Computed values

- monoclinic Hf2S3 (Cc): r2SCAN elastic stiffness C46 0.1 GPa
- orthorhombic Pt2CdGe (Pmmn): r2SCAN mean Bader atomic volume of platinum 21.1 Å3, mean Bader atomic volume of cadmium 18.2 Å3, mean Bader atomic volume of germanium 13.0 Å3
- trigonal BiTiSbO6 (P312): r2SCAN (remark: signs depend on the cell's orientation) d14 -12.1 pC/N, d22 4.5 pC/N
- La4Cu2Au5 (P2/m): r2SCAN bulk modulus B 75 GPa
- orthorhombic barium hydrosulfide (Ba(SH)2) (Pnma): HSE06 calculated energy band gap 4.46 eV
- HfZrO4 (Pc), Ga on Hf's site next to W on Hf's site, an ordered alloy: HSE06 (remark: some electrons of Ga_Hf–W_Hf(-4) may be the host's own; some electrons of W_Hf(-3) may be the host's own; a level of Ga_Hf–W_Hf may be missing) Eb (Ga_Hf⁻¹ + W_Hf⁻³ ⇌ (Ga_Hf–W_Hf)⁻⁴, positive if bound) -0.22 eV
- monoclinic AuAsO4 (C2/c), Mo_As, in equilibrium with the host's decomposition products: r2SCAN with HSE06 band edges formation energy (EF = Eg/2) 1.15 eV
- Ag2CO3 (P21/m): r2SCAN Ag-projected mean phonon frequency 96 cm^-1, C-projected mean phonon frequency 966 cm^-1, O-projected mean phonon frequency 490 cm^-1
- Ca3Sn (Pm-3m): PBEsol calculated density 3.28 g/cm³, decomposition energy (negative if stable) 34 meV per atom, N(EF) 0.27 per eV per atom
- orthorhombic K3BS3O12 (Ibca): r2SCAN elastic stiffness C44 10.3 GPa, elastic stiffness C55 7.3 GPa, elastic stiffness C66 10.3 GPa
- Sr3TiO5 (I4/mcm): r2SCAN bulk modulus B 84 GPa
- hexagonal Sr7H12Br2 (P-6): r2SCAN upper limit of the phonon spectrum 1071 cm^-1, arithmetic mean of the phonon frequencies 510 cm^-1, first-moment Debye temperature 978 K, largest gap in the phonon spectrum 364 cm^-1, vibrational energy at 0 K 94.9 meV per atom, specific heat at constant volume at 298 K 0.406 kJ/(kg K)
- cubic Ce2Rh15Si7 (Pm-3m): r2SCAN (remark: metallic, and in good metals electrons carry most of the heat) K/G 3.39, longitudinal acoustic velocity 5.64 km s⁻¹, transverse wave speed cT 2.60 km s⁻¹, Debye sound velocity vD 2.93 km s⁻¹, Debye temperature 358 K, minimal lattice thermal conductivity (k_min) 1.0 W m⁻¹ K⁻¹
- monoclinic CaAg2SiSe2S2 (C2): HISS longitudinal sound velocity vl (polycrystalline) 3.452 km s⁻¹, S-wave velocity of the polycrystalline material 1.619 km s⁻¹, elastic Debye temperature θD 190.7 K
- rhombohedral ZrTi2Se6 (R-3), (0001) plane strained biaxially by +4.5%: r2SCAN+D3(BJ) lowest ω_opt(Γ) (< 0 if imaginary) 37.76 cm^-1
- monoclinic Ni5Rh2Pt5 (C2/m): r2SCAN local magnetic moment on Rh 1.01 Bohr magnetons
- trigonal Ba2MgH6 (P-3m1), T = 300 K: r2SCAN median mean free path of heat carriers 50 nm, median group velocity of heat-carrying phonons 2.5 km s⁻¹, median relaxation time of heat-carrying phonons 17 ps
- Hg2ZnS3 (P3m1): r2SCAN ΔE_hull 55 meV per atom, E_coh 2.31 eV per atom, calculated density 6.56 g/cm³, heat of formation with spin-orbit effects included -0.444 eV per atom
- rhombohedral Sr4Pt2Ag (R-3m): r2SCAN interband imaginary permittivity ε″ at 0.5 eV 40, interband imaginary permittivity ε″ at 0.75 eV 34, interband imaginary permittivity ε″ at 1 eV 28, interband imaginary permittivity ε″ at 1.25 eV 21, interband imaginary permittivity ε″ at 1.5 eV 14, interband imaginary permittivity ε″ at 2 eV 15
- cubic Fe5Si3 (Im-3m): LDA V/N 10.0 Å³ per atom; vs measured: Fe5Si3 (P63/mcm): volume 11.58 Å³/atom (diffraction)
- orthorhombic ordered Ba0.5Ca0.5Ga2O4 (Imm2), Va_Ga: r2SCAN with HSE06 band edges (+2/+3) level relative to the valence band maximum 0.55 eV, (+2/+3) level's depth below the conduction band minimum 4.37 eV, (+1/+2) level relative to the valence band maximum 1.20 eV, (+1/+2) level's depth below the conduction band minimum 3.73 eV, (-1/+1) level relative to the valence band maximum 2.23 eV, (-1/+1) level's depth below the conduction band minimum 2.70 eV
- triclinic MnGa3O6 (P-1): r2SCAN+U V/N 10.7 Å³ per atom
- CdZnTe2(100) (P-4m2) [zincblende (110)]/TlBiTe2(10-14) (R-3m) interface: r2SCAN+rVV10 with HSE06 band edges conduction band lineup (CdZnTe2 measured from TlBiTe2) 1.27 eV
- Cs2AgI5 (Fmmm): HSE06 calculated smallest direct gap 1.79 eV, calculated band-gap energy (incl. SOC) 1.71 eV, calculated minimum direct band gap with spin-orbit coupling 1.76 eV
- tetragonal La4Rh2Au (I-42d): r2SCAN bulk modulus B 57 GPa
- tetragonal Ti2VIr2CoAl2 (P-4m2), P-4m2-ordered, unlike-pair fraction 33%: r2SCAN unit-cell edge length a 4.226 Å, unit-cell edge length c 6.217 Å, calculated density 9.633 g/cm³, nearest-neighbor distance averaged over all atoms 2.606 Å
- tetragonal NbNiCu2 (P4mm), at the lattice parameters of MoNiCu2: MACE-MPA-0 (machine-learned potential) (remark: without LO-TO splitting) highest-frequency Γ mode without LO–TO splitting 255 cm^-1
- tetragonal InPS4(100) slab (I-4), top layer S, then S and InP: r2SCAN surface energy σ 0.32 J/m^2
- monoclinic ordered CuGaSe1.5S0.5 (C2): r2SCAN + SOC (remark: The undoped crystal's own electrons and holes change the coefficient by 10 μV/K or more up to 10¹⁸ per cm³ at 900 K, and the second set's often at heavier doping and lower temperature too. Those values hang on the gap, and on giving electrons and holes the same relaxation time. r2SCAN usually makes a gap too narrow. HSE06 gives these bands a gap of 1.51 eV) undoped Seebeck coefficient at 600 K -444 μV/K, undoped Seebeck coefficient at 900 K -295 μV/K
- HoHg(110) (Pm-3m)/CsHgF3(110) (Pm-3m) interface: r2SCAN+rVV10 minimum distance across the interface d_min 2.02 Å, potential step due to the interface dipole -1.57 eV
- tetragonal Rb2BaU2S7 (I4/mmm): r2SCAN+rVV10 in-plane (ab) electron effective mass 4.8 m_e
- B2S2O9 (C2), +1.5% biaxial strain in the (001) plane: SevenNet-0+D3(BJ) (machine-learned potential) strain energy per atom 2.177 meV per atom, mean in-plane stress (negative in compression) 2.091 GPa